At the HSE06 hybrid DFT level, S$_\text{O}$ in Ca$_{2}$LaBiO$_{6}$ in R-3, rhombohedral (x_S = 2.38%) shows a calculated widest band gap in the vicinity of the Fermi level of 3.404 eV and a calculated E$_{gap}$ (HOMO-LUMO) of 3.404 eV.

According to r2SCAN+rVV10, Ni$_{22}$Ge$_{7}$Se$_{4}$ in Amm2, orthorhombic has a calculated density of 8.03 g/cm3, an energy relative to the most stable decomposition products of 62 meV/atom, a cohesive energy of 4.70 eV/atom and a DOS at the Fermi level of 0.39 per eV per atom.

According to r2SCAN+rVV10, CuZn$_{2}$SnSe$_{4}$ in I-42m, tetragonal has a zz component of the Cu electric-field-gradient tensor in its principal axis system of -0.48 ×10²¹ V/m², an EFG asymmetry parameter η at the Cu site of 0.00, a size of the Cu NMR quadrupolar coupling C$_{Q}$ of 2.54 MHz, a highest Cu NQR frequency of 1.27 MHz, a zz component of the Zn electric-field-gradient tensor in its principal axis system of 0.95 ×10²¹ V/m² and an EFG asymmetry parameter η at the Zn site of 0.00.

At the SCAN+rVV10 level, a 2D sheet of PbCdI4 in No. 12 (2 ML) shows a surface electron affinity χ of 3.9 eV.

At the r2SCAN meta-GGA level, Ta$_{2}$CP in P6$_{3}$/mmc, hexagonal shows a stiffness coefficient c$_{11}$ of 405 GPa, a stiffness coefficient c$_{12}$ of 129 GPa, a stiffness coefficient c$_{13}$ of 191 GPa, a stiffness coefficient c$_{33}$ of 450 GPa and a stiffness coefficient c$_{44}$ of 210 GPa.

At the r2SCAN meta-GGA level, La$_{2}$Pt$_{6}$GaSi in Pmmn, orthorhombic shows an average La Bader charge of 1.76 e, an average Pt Bader charge of -0.90 e, an average Ga Bader charge of 0.57 e and an average Si Bader charge of 1.31 e.

At the HSE06 hybrid DFT level, the (110) surface of Li2ZnSiO4 in Pmn21 (ending in Zn over O, from the bulk band edges) shows a surface electron affinity χ of 1.3 eV.

At the PET-OMAD-S (machine-learned potential) level, SiN$_{2}$ in Pa-3, cubic shows a bulk elastic modulus of 339 GPa. Experiment gives it a bulk modulus of 354 GPa.

According to r2SCAN+U, Ni$_{3}$AlO$_{6}$ in P-3m1, trigonal has a volume of 10 Å³ per atom.

At the r2SCAN+D3(BJ) level, the (010) facet of SrHOBr in C2/m, monoclinic (thickness t = 10.6 Å) shows a calculated minimum direct band gap of 4.738 eV.

According to r2SCAN+U, V$_{2}$O$_{3}$F$_{3}$ in P1, triclinic has a nearest-neighbour V–O distance of 1.62 Å and a nearest-neighbour V–F distance of 1.84 Å.

According to revPBE, cubic CaZrO3 in Pm-3m has a calculated band-gap energy of 3.3 eV.